Computed values

When Hf3Zn2Al3 [Cmcm] is calculated with r2SCAN, the partial DOS of Hf 5d states at E$_F$ per eV and Hf atom is 0.71, the partial DOS of Zn 3d states at E$_F$ per eV and Zn atom is 0.018 and the partial DOS of Al 3p states at E$_F$ per eV and Al atom is 0.15.
When CdV$_2$O$_4$ [I4$_1$/a] is calculated with r2SCAN+U, the average electron effective mass is 31.00 m_e.
When K2Ag2PbF6 [C2/m] is calculated with r2SCAN, the average Bader volume per K atom is 19.8 Å³, the average Bader volume per Ag atom is 22.1 Å³, the average Bader volume per Pb atom is 21.8 Å³ and the average Bader volume per F atom is 16.2 Å³.
We ran r2SCAN+U on Lu$_2$CrO$_6$ [P2$_1$/m] and found that its shear modulus G is 43 GPa and its elastic modulus (E) is 110 GPa.
We ran HSE06 on CoTi(SO4)3 [Cc] and found that its maximum absolute site-projected moment within Co spheres is 2.66 μ_B.
When V4InC3 [P63/mmc] is calculated with r2SCAN, the partial DOS of V 3d states at E$_F$ per eV and V atom is 0.73, the partial DOS of In 5s states at E$_F$ per eV and In atom is 0.001, the partial DOS of In 5p states at E$_F$ per eV and In atom is 0.067 and the partial DOS of C 2p states at E$_F$ per eV and C atom is 0.028.
We ran r2SCAN on Pa$_2$OsSi$_2$ [Immm] and found that its width of the hyperbolic frequency range is 0.00 eV and its average interband dielectric loss factor ε″ over the 800–2500 nm band is 48.
When conduction electrons in anti-Ruddlesden-Popper Ba$_4$Sb$_2$O is calculated with r2SCAN+SOC (remark: The undoped crystal's own electrons and holes change the coefficient by 10 μV/K or more up to 10¹⁸ per cm³ at 900 K, and the second set's often at heavier doping and lower temperature too. Those values hang on the gap, and on giving electrons and holes the same relaxation time. r2SCAN usually makes a gap too narrow. HSE06 gives these bands a gap of 0.95 eV), the maximum PF/τ at 300 K is 2.7 ×10¹⁰ W/(m K² s).
We ran PET-OMAD-S (machine-learned potential) on K$_2$Li$_2$SeS [Imma] and found that its speed of sound (shear waves, polycrystal) is 2.554 km s⁻¹ and its θ$_D$^el is 299.2 K.
We ran r2SCAN on Y$_3$Fe$_8$Co [R$\bar{3}$m] and found that its mean atomic volume is 15.6 Å3/atom.
We ran r2SCAN on Ca$_2$Pd$_2$Al [C2/c] and found that its magnitude of C$_Q$(Al) is 6.00 MHz and its highest NQR transition frequency for Al is 1.75 MHz.
We ran SCAN on YScN$_2$ [C2] (remark: doubtful: it includes the strain energy of another functional's geometry) and found that its ΔE$_f$ is -2.07 eV atom⁻¹.
We ran r2SCAN on Ca2Cu3O5 [Cmmm] and found that its density of states within about 0.4 eV of the Fermi energy is 0.247 states/eV per atom.
We ran PBEsol on ScZrNi2 [P4/mmm] and found that its lowest optical phonon frequency at Γ (imaginary shown as negative) is 107.8 1/cm.
When Ba$_2$BiFeO$_6$ [Fm$\bar{3}$m] is calculated with r2SCAN+U, the magnitude of the Fe spin magnetic moment with spin-orbit coupling is 3.92 μ_B.
When a substitutional F impurity at the Te site in Au$_3$NbTe$_4$ [P$\bar{4}$3m] (in the growth that favours it most) is calculated with r2SCAN+rVV10 with HSE06 band edges, the formation energy (charge +1, Fermi level at VBM) is 1.60 eV, the formation energy (charge 0, Fermi level at VBM) is 2.52 eV and the formation energy (charge -1, Fermi level at VBM) is 3.63 eV.
We ran vdW-DF3-opt1 on SrAuZn$_2$Ga [I4mm] (remark: doubtful: it includes the strain energy of another functional's geometry) and found that its ΔE$_f$ is -0.46 eV atom⁻¹.
When LiHgBr3 [C2/m] is calculated with rVV10, the mean atomic volume is 29.2 Å3/atom.
We ran B1WC on Cd$_3$Hg$_2$S$_5$ [Imm2] and found that its calculated min. direct gap is 1.173 eV.
When the (100) face of MnFe$_2$O$_4$ (manganese ferrite) [Imma] is calculated with r2SCAN+U, the surface energy per unit area is 1.24 J/m^2.
We ran r2SCAN on Sc$_{12}$Pt$_6$In [Im$\bar{3}$] and found that its site-projected magnetic moment of Sc is 0.05 μ_B.
When ScRuSn$_2$ [Pnnm] is calculated with r2SCAN, the ΔE$_f$ is -0.46 eV atom⁻¹.
When SnSi2 [I41/amd] (-2.25% biaxial strain in the (001) plane) is calculated with PBEsol, the lowest optical phonon frequency at Γ (imaginary shown as negative) is 62.90 1/cm, the mean phonon thermal conductivity κ$_{ph}$ at a temperature of 300 K is 36.30 W/m-K, the κ$_{ph}$(300 K) perpendicular to the c axis is 40.37 W/m-K, the c-axis component of the lattice thermal conductivity tensor at 300 K is 28.16 W/m-K and the average lattice thermal conductivity of the isotopically pure crystal at 300 K is 40.31 W/m-K.
We ran r2SCAN with HSE06 band edges on a N-on-W antisite defect in cation-ordered wurtzite Zn$_3$WN$_4$ (in equilibrium with the phases into which the crystal would decompose) and found that its formation energy (charge +3, Fermi level at VBM) is 4.60 eV, its formation energy (charge +2, Fermi level at VBM) is 5.79 eV, its formation energy (charge +1, Fermi level at VBM) is 7.45 eV, its formation energy (charge 0, Fermi level at VBM) is 9.57 eV and its formation energy (charge -1, Fermi level at VBM) is 10.62 eV.
When Cd$_3$Zn$_2$STe$_4$ [Cm] (-1.2% biaxial strain in the (010) plane) is calculated with Stillinger-Weber (force field), the lowest optical phonon frequency at Γ (imaginary shown as negative) is 57.74 1/cm.
When Ba$_3$SrTi$_4$O$_{12}$ [I4mm] is calculated with r2SCAN, the pressure derivative of the band gap is 5.6 meV/GPa, the calculated V(dE_g/dV) is -0.68 eV and the hydrostatic bulk modulus is 121 GPa.
We ran mBEEF on SrO (strontium oxide) [P6$_3$/mmc] and found that its mean atomic volume is 17.3 Å3/atom. When SrO (Fm-3m) is measured, the volume is 14.99 Å³/atom (diffraction).
We ran r2SCAN on RbSm$_3$F$_{10}$ [Fm$\bar{3}$m] and found that its mean atomic volume is 14.9 Å3/atom. Experimentally, it has a volume of 14.89 Å³/atom (293 K, diffraction).
When MgZr$_5$Ru$_6$ [Immm] is calculated with r2SCAN, the real relative permittivity (n² − k²) at 633 nm is 6.0 and the imaginary part of the dielectric constant at a wavelength of 633 nm is 21.
When tetragonal cadmium tin arsenide (110) covered by chalcopyrite zinc tin antimonide (110) is calculated with r2SCAN+rVV10, the ideal work of separation is 1.34 J/m^2, the minimum atom–atom separation across the interface is 2.44 angstrom and the interface dipole potential step is -0.08 eV.
When conduction electrons in InGaN$_2$ [I$\bar{4}$2d] is calculated with HSE06+SOC, the thermoelectric power (TEP) at 600 K with doping of 1e+18 per cubic centimetre is -323 μV K⁻¹, the thermoelectric power (TEP) at 600 K with doping of 1e+19 per cubic centimetre is -146 μV K⁻¹ and the thermoelectric power (TEP) at 600 K with doping of 1e+20 per cubic centimetre is -45 μV K⁻¹.
When SrSO$_4$ (strontium sulfate) [Pnma] is calculated with r2SCAN, the energy above the convex hull is 43 meV atom⁻¹, the cohesive energy per atom is 5.07 eV atom⁻¹ and the D$_{calc}$ is 3.62 g/cc. Measurements on it find a density of 3.96 g/cm³ (288 to 298 K).